1. monoclinic HgO₃Ti (C2/m): r²SCAN+D4 static relative permittivity 20
2. orthorhombic Ag₂Te (P2₁2₁2₁): r²SCAN+rVV10 mass density 8.36 g/cm^3, decomposition energy ΔE_d (compound minus competing phases) -42 meV per atom, cohesion energy 3.02 eV per atom [experiment: Ag2Te (P21/c): cohesive energy = 2.82 eV per atom (heats of formation); Ag2Te (hessite, P21/c): density = 8.5 g/cm³]
3. B3 OZn, -1% biaxial strain in the (111) plane: PET-OMat-S (machine-learned potential) (remark: without LO-TO splitting) ω_max(Γ) 372 cm-1 [experiment: OZn (P63mc): highest zone-centre phonon = 552 cm⁻¹ (the silent B1 mode, at 10 K, by inelastic neutron scattering, on a single crystal)]
4. trigonal C₂PtRb₂ (P-3m1): r²SCAN+rVV10 formation enthalpy -0.1 eV per atom
5. rhombohedral AuBiSe₂ (R-3m): r²SCAN+rVV10 mass density 9.82 g/cm^3, decomposition energy ΔE_d (compound minus competing phases) 154 meV per atom, cohesion energy 3.08 eV per atom, density of states at the Fermi level 0.22 per eV per atom
6. white tin (Sn), at 1.5 GPa: PBEsol lowest optical phonon frequency at Γ (imaginary shown as negative) 44.82 cm-1
7. hexagonal AlC₂Hf (P-6m2): PBEsol mass density 7.257 g/cm^3, average nearest-neighbor distance 2.139 Å, lattice parameter along the a axis 3.705 Å, cell length c 4.417 Å, mean distance between the hafnium site and the 4 closest atoms 2.156 Å
8. trigonal Pt₂S₆Sn (P-31m), 2D form, 2 layers: optB88-vdW energy of cleavage 0.4 J m⁻²
9. ZrTiN2 (P4/mmm), 1 + 1 superlattice: r2SCAN density of states within about 0.4 eV of the Fermi energy 0.417 states/eV per atom, free-carrier plasma energy averaged over all directions 7.747 eV, basal-plane Drude plasma energy ħω_p 7.740 eV, c-axis Drude plasma frequency 7.760 eV, mean ρ_0 × λ over crystal directions 6.468 10⁻¹⁶ Ω m², in-plane ρλ product 6.534 10⁻¹⁶ Ω m²
10. cubic AuCl₆Cs₂Sb (Fm-3m), on the lattice of Cs2AgSbCl6: PBEsol (remark: doubtful: the gap is so narrow that the bands may be crossed or inverted) theoretical band gap E_g 0.0 eV
11. hexagonal Hf₃Sb₃Zr₂ (P6₃/mcm): r²SCAN+rVV10 mass density 10.35 g/cm^3, decomposition energy ΔE_d (compound minus competing phases) 71 meV per atom, cohesion energy 5.67 eV per atom, density of states at the Fermi level 0.91 per eV per atom
12. GaAl2PAs2 (Cm): HSE06@PBE theoretical band gap E_g 2.1 eV
13. rhombohedral C₂FeLiO₆ (R32), +1.5% uniaxial strain along [0001], other dimensions held: PBE magnetic moment 0.5 μB/atom
14. fluorite-type AuIn₂, +2% uniaxial strain along [110]: PET-MAD-S 1.6 (machine-learned potential) atomic volume 24 Å³/atom [experiment: unstrained AuIn2 (Fm-3m): volume = 22.91 Å³/atom (diffraction)]
15. InSnTe2 (R-3m): r²SCAN+rVV10 planar-surface α_s 41 %, plasmonic quality factor −ε_1/ε_2 at 532 nm 0.38, reflectivity at 532 nm 67 %, light transmittance τ_v of a layer of thickness 10 nm under daylight illumination 10 %
16. RbSmPb (Pnma): r2SCAN mass density 6.31 g/cm^3
17. tetragonal CaGa₂Pd₂ (I4/mmm), wavelength: 633, thickness: 10: PBEsol lowest principal plasma energy 4.36 eV, principal plasma energy ratio ħω_p,mid/ħω_p,max 1, reflectivity at 633 nm 81 %, plasmonic quality factor −ε_1/ε_2 at 633 nm 1.91, color coordinate L* 88, CIE a* 2
18. monoclinic CdS₅Si₂ (C2): HSEsol theoretical band gap E_g 3.4 eV
19. IrAg (P-6m2): PBEsol in-plane ρλ product 6.147 10⁻¹⁶ Ω m², ρλ along the c-axis 13.31 10⁻¹⁶ Ω m²
20. rhombohedral MoSi₂Zr (R-3m), on the lattice of ZrTaSi2: PBEsol Debye temperature (elastic) 350.6 K
21. hcp Re (P63/mmc), at 7.5 GPa: rev-vdW-DF2 (remark: doubtful) average band velocity magnitude at E_F 5.170 10⁵ m/s
22. CdTe-based alloy (ZnTe fraction: 50%, dopant: Cu, doping level: 10^17.25/cm³, growth temp.: 800 °C, anion share: 0.85): r²SCAN base-10 logarithm of the hole concentration per cm³ 18.52, log₁₀ of the concentration of compensating charges in cm⁻³ 12.59, base-10 logarithm of the equilibrium solubility in cm⁻³ 20.42, chemical-potential supersaturation -1.08 eV
23. TaTcO4Cl4 (Cmm2): r²SCAN+rVV10 mass density 3.91 g/cm^3, decomposition energy ΔE_d (compound minus competing phases) 79 meV per atom, cohesion energy 4.77 eV per atom
24. CdInGaTe4 (I-4): r²SCAN+rVV10 magnetic moment 0.0 μB/atom